Calculated properties

When Zn2SiO4 (I-42d) (-2% uniaxial strain along [001]) is calculated with DFT-PBEsol, the lattice parameter a is 7.090 Å, the lattice constant c is 6.309 Å, the mass per unit volume is 4.668 g cm⁻³, the mean distance to the closest neighbouring atom is 1.736 Å, the minimum first-shell coordination distance d_min of Zn is 1.959 Å and the longest Zn bond length in the first coordination shell is 1.962 Å. Experimentally, unstrained Zn2SiO4 (I-42d) has a = 7.007, c = 6.464 Å (diffraction structure refinement). Experimentally, unstrained Zn2SiO4 (willemite, R-3) has a density of 4 g/cm³ (specific gravity of mineral).
When Pt3Ag5 (Cmmm) is calculated with DFT (r2SCAN), the lattice parameter a is 7.963 Å, the lattice constant b is 8.276 Å, the lattice constant c is 3.979 Å, the mass per unit volume is 14.24 g cm⁻³, the mean distance to the closest neighbouring atom is 2.800 Å and the minimum first-shell coordination distance d_min of Pt is 2.764 Å.